First-principles data

When Cl6 Cs1 K2 La1 (R3, rhombohedral) is calculated with r²SCAN+rVV10, the electrons per atom (filled shells, Cs 5p) is 6.0, the band centre from the valence band top (filled shells, Cs 5p) is -5.66 eV, the electrons per atom (filled shells, K 3p) is 6.0, the band centre from the valence band top (filled shells, K 3p) is -10.80 eV, the electrons per atom (filled shells, La 5d) is 1.5 and the electrons per atom (filled shells, La 4f) is 0.2. When Mo6 Nb5 Sc1 (Immm, orthorhombic) is calculated with r2SCAN, the field gradient Vzz (Sc) is 0.42 ×10²¹ V/m², the field gradient's asymmetry (Sc) is 0.66, the quadrupole coupling size (Sc) is 2.24 MHz and the highest NQR line (Sc) is 0.457 MHz. When Cu1 Mn1 Na2 S4 (C2, monoclinic) is calculated with HSE06, the calculated band gap is 0.16 eV. We ran r2SCAN on the (001) facet of Hf1 N4 Sc5 (C2/m, monoclinic) (outermost layer Sc, subsurface N and Sc and, on the other side, outermost layer Sc, subsurface Sc and N) and found that its mean surface energy is 1.78 J/m² and its mean tensile surface stress averaged over directions is 0.9 N/m. When a film of largely disordered HfNi on amorphous ZrO₂, with 4.5 interfacial O atoms per nm² is calculated with r2SCAN (remark: a learned potential made the glass; this method failed its lab check), the effective work function is 3.568 eV. We ran r²SCAN+U+rVV10 on Cl4 Cs1 Mn1 Na1 (P2₁/m, monoclinic) and found that its electron density of states mass is 0.54 m_e, its effective density of conduction states at 300 K is 1e+19 per cm³, its distance to the next conduction band of its spin is 0.19 eV, its hole mass is 2.5 m_e, its hole density of states mass is 7.8 m_e and its effective density of valence states at 300 K is 5.5e+20 per cm³. When CaSO3 (P21/m) is calculated with r2SCAN, the bulk over shear modulus is 2.13, the longitudinal sound speed is 6.07 km/s, the transverse sound speed is 3.26 km/s, the mean sound speed is 3.64 km/s, the Debye temperature is 467 K and the minimum lattice thermal conductivity is 1.3 W/(m K). When unstrained Ti4AlN3 (P63/mmc) is measured, the band gap is 0 eV (a metal, no gap). When Ti₄AlN₃ MAX phase (+3% equibiaxial strain in (101̄0), other strain components zero) is calculated with optPBE-vdW, the calculated band gap is 0.00 eV. When Cs3 Li1 S6 Th2 (C2/m, monoclinic) is calculated with r²SCAN+rVV10, the nearest neighbours (Th–S) is 2.80 Å, the nearest neighbours (Li–S) is 2.88 Å and the nearest neighbours (Cs–S) is 3.45 Å. We ran r²SCAN+rVV10 on Ge1 S1 Se1 (Pmm2, orthorhombic) and found that its gap slope with pressure is -63.5 meV/GPa, its calculated gap slope with log volume is 1.43 eV, its calculated least direct gap slope with log volume is 1.43 eV and its hydrostatic bulk modulus is 22.5 GPa. When Ag1 Cl1 Rb2 (Cmcm, orthorhombic) is calculated with GAM, the calculated band gap is 0.00 eV. We ran HISS on the (110) surface of PtPdTe4 (C2/m) (7.9 Å film) and found that its calculated band gap is 0.00 eV. When C14H8CuN8 (Cc) is calculated with r²SCAN+rVV10, the energy above hull is 291 meV/atom, the cohesive energy is 5.31 eV/atom and the density is 1.75 g/cm³. Experiment gives VRh3 (Pm-3m) a volume of 13.66 Å³/atom (diffraction). When VRh3 (Pm-3m) is calculated with vdW-DF-C09, the volume is 13.3 Å³/atom. When Fe1 Pd14 Ti5 (P4/m, tetragonal) is calculated with r2SCAN, the shear modulus is 90 GPa and the Young's modulus is 232 GPa. We ran r2SCAN on Ag2 Al7 Ca1 La2 (R3̄m, rhombohedral) and found that its reflectance (450 nm) is 62 %, its reflectance (550 nm) is 62 %, its reflectance (633 nm) is 62 % and its reflectance (650 nm) is 62 %.